We ran r2SCAN+rVV10 on ordered SiI0.5Br0.5 in P3m1 and found that its volume per atom is 29 Å³/atom. When ReSSe3W in P3m1 (at p = 1 GPa) is calculated with PBE+D3(BJ), the volume per atom is 19 Å³/atom. When InN (P63mc) is measured, the volume is 15.39 Å³/atom (diffraction). We ran PBE+D4 on hexagonal InN and found that its volume per atom is 16 Å³/atom. When As2HNa5 in R3m is calculated with PBEsol, the volume per atom is 22 Å³/atom. Experiment gives ClNa (Fm-3m) a volume of 21.99 Å³/atom (293 K, diffraction). We ran WC on rock-salt ClNa in Fm-3m and found that its volume per atom is 22 Å³/atom. When unstrained SY (Fm-3m) is measured, the volume is 20.65 Å³/atom (diffraction). We ran r2SCAN on rock-salt SY in Fm-3m ([110] axis strained uniaxially by +2%) and found that its volume per atom is 21 Å³/atom. When Cs2CN2 in P-3m1 (no spin) is calculated with r2SCAN, the volume per atom is 31 Å³/atom. In the lab, ZnTe (F-43m) shows a volume of 28.22 Å³/atom (diffraction). When ZnTe in F-43m is calculated with PET-OMAD-S+D3(BJ) (machine-learned potential), the volume per atom is 27 Å³/atom. When S4TaY in P2/c is calculated with PET-OMAD-S (machine-learned potential), the volume per atom is 21 Å³/atom. When F3Li4Nb3O6 in P-62m (without spin polarization) is calculated with r2SCAN, the volume per atom is 11 Å³/atom. Experimentally, Ni2Se2Tl (I4/mmm) has a volume of 20.28 Å³/atom (diffraction). When Ni2Se2Tl in I4/mmm is calculated with r2SCAN, the volume per atom is 20 Å³/atom. When ordered AlAs0.5Sb0.5 in P-4m2 is calculated with PBE, the volume per atom is 27 Å³/atom. Experimentally, OsO2 (P42/mnm) has a volume of 10.75 Å³/atom (diffraction). We ran MACE-MPA-0 (machine-learned potential) on OsO2 in P42/mnm and found that its volume per atom is 11 Å³/atom. When AgCoF6 in P-1 is calculated with r2SCAN+U, the volume per atom is 13 Å³/atom. In experiments on Ag2GeLi (Fm-3m), the volume is 15.82 Å³/atom (diffraction). We ran PBEsol on Ag2GeLi in Fm-3m and found that its volume per atom is 16 Å³/atom. In experiments on GaN (P63mc) at ambient pressure, the volume is 11.52 Å³/atom (diffraction). We ran LDA on wurtzite GaN in P63mc (at 8 GPa) and found that its volume per atom is 11 Å³/atom. In the lab, TlSbO3 (P6322) shows a volume of 17.40 Å³/atom (diffraction). We ran HSE06 on TlSbO3 in R-3 and found that its volume per atom is 20 Å³/atom. We ran r2SCAN+rVV10 on K3Na3Tl2Br8 in R-3m and found that its volume per atom is 32 Å³/atom. Experiment gives CdTe (F-43m) at ambient pressure a volume of 34.01 Å³/atom (diffraction). When zinc-blende CdTe (at p = 2 GPa) is calculated with Stillinger-Weber (force field), the volume per atom is 32 Å³/atom. When Ba5N8Re2 in P-4 is calculated with PBE, the volume per atom is 22 Å³/atom. We ran r2SCAN on LaIrZnSnGe in P4/nmm and found that its volume per atom is 21 Å³/atom. We ran r2SCAN on Yb2BeSi2O7 in P-421m and found that its volume per atom is 12 Å³/atom. When AgAu in R-3m is calculated with r2SCAN, the volume per atom is 17 Å³/atom. We ran r2SCAN+rVV10 on I6PdTe2 in P-1 and found that its volume per atom is 39 Å³/atom. In experiments on SeSn (Fm-3m), the volume is 27.27 Å³/atom (diffraction). We ran r2SCAN+rVV10 on SeSn in I4mm and found that its volume per atom is 27 Å³/atom. We ran r2SCAN on ordered W0.5Mo0.5 in P4/nmm and found that its volume per atom is 16 Å³/atom. We ran r2SCAN on BiInK2 in I41cd and found that its volume per atom is 40 Å³/atom. Measurements on ZrO2 (P21/c) at ambient pressure find a volume of 11.72 Å³/atom (diffraction). We ran PBEsol on monoclinic ZrO2 in P21/c (at 12 GPa) and found that its volume per atom is 11 Å³/atom. We ran r2SCAN on Li3Sb2Sm in P-3m1 and found that its volume per atom is 22 Å³/atom. As measured, IKO3 (P1) has a volume of 17.78 Å³/atom (diffraction). When rhombohedral IKO3 is calculated with r2SCAN, the volume per atom is 18 Å³/atom. We ran r2SCAN on Ca4CoO5 in R-3m and found that its volume per atom is 13 Å³/atom. We ran PBE on GaO4V in I-4 and found that its volume per atom is 21 Å³/atom.